{"formula": "double perovskite Ca₃WO₆", "xc": "r2SCAN+D4", "volume [Å3/atom]": 12.7, "experiment": "volume 12.91 Å³/atom (diffraction)"}
{"formula": "Al2B4N3As3", "sg": "Amm2", "xc": "r2SCAN+D3(BJ)", "volume [Å3/atom]": 14.5}
{"formula": "Co₄Pd₃Ir intermetallic", "sg": "Immm, no. 71", "xc": "DFT (r2SCAN)", "volume [Å3/atom]": 13.0}
{"formula": "lutetium bromide Lu₂Br₅", "sg": "P2₁/m, no. 11", "case": "uniaxial strain ε = -3% along [010]", "xc": "HSE06+D3(BJ)", "volume [Å3/atom]": 26.6}
{"formula": "aluminum tin niobium oxide AlSnNbO₆", "sg": "P4₂nm, no. 102", "xc": "SCAN", "volume [Å3/atom]": 10.8}
{"formula": "radium mercury fluoride RaHgF₅", "sg": "Immm, no. 71", "xc": "DFT (r2SCAN)", "volume [Å3/atom]": 22.0}
{"formula": "Na2Se", "sg": "Pn-3m", "xc": "AM05", "volume [Å3/atom]": 41.2, "experiment": "Na2Se (Fm-3m): volume 26.31 Å³/atom (diffraction)"}
{"formula": "Ba₂AuO₂Cl", "sg": "R3̄m, no. 166", "xc": "DFT (r2SCAN)", "volume [Å3/atom]": 26.0}
{"formula": "zinc-blende MgTe", "case": "uniaxial strain ε = -2.4% along [001]", "xc": "DFT (r2SCAN)", "volume [Å3/atom]": 33.5, "experiment": "unstrained MgTe (P63mc): volume 32.42 Å³/atom (diffraction)"}
{"formula": "Tb₄C₂N", "sg": "R3̄m, no. 166", "xc": "DFT (r2SCAN)", "volume [Å3/atom]": 19.5}
{"formula": "yttrium scandium aluminum nitride YScAl₂N₄", "sg": "I4̄m2, no. 119", "xc": "hybrid DFT (HSE06)", "volume [Å3/atom]": 10.9}
{"formula": "ordered Mg₀.₂₅Cd₀.₇₅Te₀.₂₅Se₀.₇₅", "sg": "R3m, no. 160", "xc": "DFT (r2SCAN)", "volume [Å3/atom]": 29.8}
{"formula": "barium platinum arsenide BaPt₂As", "sg": "I4̄2d, no. 122", "case": "under 1.5 GPa", "xc": "DFT (LDA)", "volume [Å3/atom]": 26.0}
{"formula": "barium nickel oxide Ba₂Ni₂O₅", "sg": "R32, no. 155", "xc": "hybrid DFT (HSE06)", "volume [Å3/atom]": 18.6}
{"formula": "Li2KI3", "sg": "P-4m2", "case": "at 4 GPa", "xc": "hybrid DFT (HSE06)", "volume [Å3/atom]": 29.3}
{"formula": "CdGa₂S₃Se", "sg": "P1, no. 1", "xc": "DFT (LDA)", "volume [Å3/atom]": 22.2}
{"formula": "FeRu₄CoAl₆ intermetallic", "sg": "Amm2, no. 38", "xc": "DFT (PBEsol)", "remark": "not the ground state", "volume [Å3/atom]": 12.7}
{"formula": "NaSrP", "sg": "P-62m", "xc": "r2SCAN+rVV10", "volume [Å3/atom]": 25.1}
{"formula": "In₄NSb₃", "sg": "I222, no. 23", "xc": "DFT (PBEsol)", "volume [Å3/atom]": 23.5}
{"formula": "magnesium aluminum iodide MgAl₂I₈", "sg": "C2/m, no. 12", "xc": "r2SCAN+rVV10", "volume [Å3/atom]": 39.4}
{"formula": "TlOsHCl₆", "sg": "Cm, no. 8", "xc": "r2SCAN+rVV10", "volume [Å3/atom]": 25.4}
{"formula": "barium scandium oxide Ba₃Sc₄O₉", "sg": "R3̄, no. 148", "xc": "DFT (r2SCAN)", "volume [Å3/atom]": 14.4}
{"formula": "Tb₂Cu(SO₄)₂(TeO₃)₂", "sg": "P1̄, no. 2", "xc": "r2SCAN+U", "volume [Å3/atom]": 13.4, "experiment": "volume 13.54 Å³/atom (298 K, diffraction)"}
{"formula": "iron indium nitride Fe₆In₂N", "sg": "P4/mmm, no. 123", "xc": "DFT (r2SCAN)", "remark": "doubtful", "volume [Å3/atom]": 12.9}